1. Ga2 Sr1 Te4 in No. 66: r2SCAN meta-GGA mean atomic volume 33.8 Å³/atom; vs measured: volume 32.54 Å³/atom (diffraction)
2. Tl4SBrF in P21/m: r²SCAN+rVV10 abs(CQ) for Br 26.7 MHz, highest nuclear quadrupole resonance frequency of bromine 13.3 MHz, EFG Vzz (F) 1.57 ×10²¹ V/m², EFG asymmetry parameter η at the F site 0.65
3. Al1 Ga4 Mg1 in No. 12: r2SCAN meta-GGA EFG Vzz (Mg) 0.78 ×10²¹ V/m², EFG asymmetry parameter η at the Mg site 0.58, abs(CQ) for Mg 3.74 MHz, highest nuclear quadrupole resonance frequency of magnesium 1.06 MHz, EFG Vzz (Al) 1.30 ×10²¹ V/m², EFG asymmetry parameter η at the Al site 0.58
4. Ac2 Cl2 O7 Ta2 in No. 12: r2SCAN meta-GGA valence-band separation Ev1 − Ev2 0.14 eV
5. Si3 Y3 Zn1 in No. 44: r2SCAN meta-GGA magnetic polarization J 0.039 T, spin polarization at the Fermi level -10 %
6. Cu2 Rh1 in No. 164: r2SCAN meta-GGA bulk modulus 197 GPa
7. TiPdTe4 in P-3m1: WC calculated bandgap energy 0.00 eV
8. Ge1 O8 Si1 Sn2 in No. 35, at the lattice parameters of HfSn2SiO8: DD-PBE0 calculated smallest valence-to-conduction band gap at the same k-point 2.835 eV
9. Mn1 P2 S6 in No. 146: r²SCAN+rVV10 calculated bandgap in the monolayer limit 0.80 eV, calculated single-layer minimum direct Eg (same spin channel) 0.98 eV
10. Br6 Cd1 Cs2 H2 in No. 12: r²SCAN+rVV10 shortest H–Br distance 1.45 Å, shortest Cd–Br distance 2.70 Å, shortest Cs–Br distance 3.72 Å
11. Fe1 In5 Zr1 in No. 123: r2SCAN meta-GGA elastic stiffness constant C11 133 GPa, elastic stiffness constant C12 40.3 GPa, elastic stiffness constant C13 61.6 GPa, elastic stiffness constant C33 126 GPa, elastic stiffness constant C44 36.1 GPa, elastic stiffness constant C66 38.0 GPa
12. manganese(IV) selenite in No. 14: HSE06 hybrid DFT Λ at κ_cum/κL = 0.5 (HSE06 phonon BTE, 300 K) 70.1 nm, Γ_4ph/Γ_total of heat-carrying modes (300 K, BTE, HSE06) 8.5 %, bulk-normalised phonon thermal conductivity κph/κph,bulk at grain size d = 50 nm and T = 300 K (HSE06) 46.2 %